DFT results

## Nb3Sb3O13 (space group Cm)
r2SCAN shifted to the HSE06 gap results
n (λ = 589 nm, E at 13° to c): 2.10
principal refractive index at 589 nm (47° from a): 2.15
index of refraction for b-polarized light (589 nm): 2.27

## crystalline Re3Cu on amorphous HfO2 with 7 O/nm² between them
r2SCAN with HSE06 band edges results
remark: a learned potential made the glass; doubtful
p-type Schottky barrier height: 2.752 eV

## cubic ZrB₁₂(100)/orthorhombic Sr₂Si(001)
r2SCAN+rVV10 with HSE06 band edges results
remark: this method failed a lab check: a barrier's change between two metals on one substrate
n-type Schottky barrier height: 0.0713 eV
p-type Schottky barrier height: 0.721 eV

## InS₅ScSr₂ (space group Cmc2₁)
DFT-r2SCAN results
distance between the nearest indium and sulfur atoms: 2.39 Å
distance between the nearest scandium and sulfur atoms: 2.48 Å
distance between the nearest strontium and sulfur atoms: 2.97 Å

## Cu₂Ga₄RhSr (space group R3̄m)
DFT-r2SCAN results
modulus of elasticity in shear: 39.0 GPa
E: 101 GPa
Poisson's ratio (μ): 0.29
D_calc: 6.97 g/cm3
bulk modulus of elasticity: 80.5 GPa
Ranganathan–Ostoja-Starzewski anisotropy index: 2.2

## C₃₀H₂₂Co₂N₄O₁₀ (space group P1̄)
r2SCAN+rVV10 results
C 2p orbital occupancy per atom: 2.5
C 2p-band center vs. VBM (occupied states): -5.70 eV
O 2p orbital occupancy per atom: 4.8
O 2p-band center vs. VBM (occupied states): -4.38 eV

## GaLa₂Rh (space group P2₁/m), (100) facet, outermost layer Ga, subsurface La
DFT-r2SCAN results
work function: 3.08 eV

## Ru5Pt (space group Amm2)
DFT-r2SCAN results
nearest-neighbour Ru–Ru distance: 2.62 Å
distance between the nearest ruthenium and platinum atoms: 2.68 Å

## Ca5Al2P6 (space group Pbam), O on P's site, site 4h at 0.16 0.1 0.5, in the growth that favours it most
r2SCAN with HSE06 band edges results
charge-state +1 formation energy (EF at the VB maximum): 1.21 eV
charge-state -1 formation energy (EF at the VB maximum): 2.89 eV

## hexagonal TaSi₂(0001) deposited on AlB2-type YSi₂(112̄0)
r2SCAN+rVV10 results
ideal work of separation (W_sep): 2.53 J/m^2
minimum interfacial distance: 2.58 Å
contact potential difference Φ(film) − Φ(substrate): 0.379 eV

## CoSn₂Ta₆ (space group P31m), neutral H interstitial, 27-atom cell, chemical potentials of the pure elements
DFT-r2SCAN results
formation enthalpy: -0.02 eV

## BeGe₂N₄Zn (space group I4̄)
DFT-r2SCAN results
atomic volume: 10.2 Å^3/atom

## ReP₄ (rhenium tetraphosphide) (space group Pbca)
DFT-r2SCAN results
density of states effective mass for electrons: 3.3 mₑ
Nc at 300 K: 1.5e+20 per cm³
energy of the next conduction band above the lowest one: 0.00 eV
hole mass: 0.73 mₑ
hole density-of-states effective mass: 1.6 mₑ
valence-band effective DOS at 300 K: 4.9e+19 per cm³

## Br₂F₁₂Pb₇ (space group P6̄)
DFT-r2SCAN results
bulk modulus of elasticity: 48.5 GPa

## CsUTe2 (space group P63/mmc)
r2SCAN+rVV10 results
distance between the nearest uranium and tellurium atoms: 3.20 Å
distance between the nearest cesium and tellurium atoms: 3.79 Å

## Co₄RhS₈V (space group R3m)
PET-OMat-S (machine-learned potential) results
bulk modulus K: 100 GPa

## CaHf(BO3)2 (space group R-3)
DFT-HSE06 results
computed Eg: 7.00 eV

## L21 Cu₂MnSn, (211) facet
DFT-r2SCAN results
surface energy σ: 1.01 J/m^2

## NiO₆RuY₂ (space group P2₁/c), temp. 600 K
r2SCAN+U results
force from third-order IFCs as % of that from second-order IFCs at classical thermal displacements: 22
4ph percentage of the scattering rate of heat-carrying modes: 10
coherences' conductivity κC as a percentage of total lattice thermal conductivity: 20

## SiI₄ (tetraiodosilane) (space group Pa3̄)
revPBE results
remark: it relaxed far from the starting structure
atomic volume: 95.9 Å^3/atom
observed: volume = 42.98 Å³/atom (diffraction)

## As₂La₂Ni (space group P6₃/mmc)
DFT-r2SCAN results
EF-referenced center of mass of the occupied As 4s partial DOS: -10.48 eV
As 4p orbital occupancy per atom: 3.9
EF-referenced center of mass of the occupied As 4p partial DOS: -2.56 eV

## AtBr₂I (space group Cmc2₁), under 4 GPa pressure
r2SCAN+D3(BJ) results
remark: doubtful
electron effective mass: 0.27 mₑ

## CaCu₉Sn₂ (space group P4/mbm)
DFT-r2SCAN results
Cu 3d orbital occupancy per atom: 9.8
EF-referenced center of mass of the occupied Cu 3d partial DOS: -3.01 eV
Sn 5s orbital occupancy per atom: 1.5
EF-referenced center of mass of the occupied Sn 5s partial DOS: -7.73 eV
Sn 5p orbital occupancy per atom: 3.4
EF-referenced center of mass of the occupied Sn 5p partial DOS: -3.51 eV

## Ba₃BrTl (space group P2₁/m)
r2SCAN+rVV10 results
atomic volume: 43.5 Å^3/atom

## Ba₆Ni₅O₁₅ (space group R32)
PBEsol+DMFT results
largest screened d-shell local moment in the paramagnetic phase: 1.925 Bohr magnetons
maximum instantaneous local moment of a d shell: 1.951 Bohr magnetons

## MgSeO₄ (magnesium selenate) (space group Cmcm), mobile holes (h⁺)
HSE06+SOC results
thermoelectric power at 900 K and a carrier density of 1e+18 cm⁻³: 824 μV K⁻¹
thermoelectric power at 900 K and a carrier density of 1e+19 cm⁻³: 626 μV K⁻¹
thermoelectric power at 900 K and a carrier density of 1e+20 cm⁻³: 428 μV K⁻¹
thermoelectric power at 900 K and a carrier density of 1e+21 cm⁻³: 234 μV K⁻¹

## In₄S₄Si (space group Cc), electron transport
HSE06+SOC results
thermoelectric power at 900 K and a carrier density of 1e+18 cm⁻³: -656 μV K⁻¹
thermoelectric power at 900 K and a carrier density of 1e+19 cm⁻³: -498 μV K⁻¹
thermoelectric power at 900 K and a carrier density of 1e+20 cm⁻³: -301 μV K⁻¹
thermoelectric power at 900 K and a carrier density of 1e+21 cm⁻³: -106 μV K⁻¹

## ordered Ga₀.₅Al₀.₅P (space group P4̄m2), (001) in-plane biaxial strain of -0.5%
DFT-PBEsol results
lowest zone-center optical phonon frequency (negative if imaginary): 115.4 cm-1
average lattice thermal conductivity at 300 K: 47.00 W m-1 K-1
lattice thermal conductivity perpendicular to the c axis at 300 K: 49.23 W m-1 K-1
lattice thermal conductivity in the c direction at 300 K: 42.55 W m-1 K-1
mean phonon thermal conductivity κph at 300 K, excluding phonon-isotope scattering: 48.09 W m-1 K-1

## V(110) on BaO(110) (rock salt structure)
r2SCAN+rVV10 with HSE06 band edges results
n-type Schottky barrier height: -0.27 eV

## BeCl₄Cs₂ (space group Pnma)
r2SCAN+rVV10 results
distance to the convex hull: 0.0 meV/atom
cohesive energy (E_coh): 3.71 eV per atom
D_calc: 3.31 g/cm3

## As₂BCs₃ (space group C2/c)
r2SCAN+rVV10 results
mass-specific isochoric heat capacity at 298 K: 0.246 J/(g K)

## CuAu-I In₀.₅Al₀.₅As, H interstitial, optimal growth conditions for forming the defect
r2SCAN+rVV10 with HSE06 band edges results
defect formation energy at mid-gap: 1.96 eV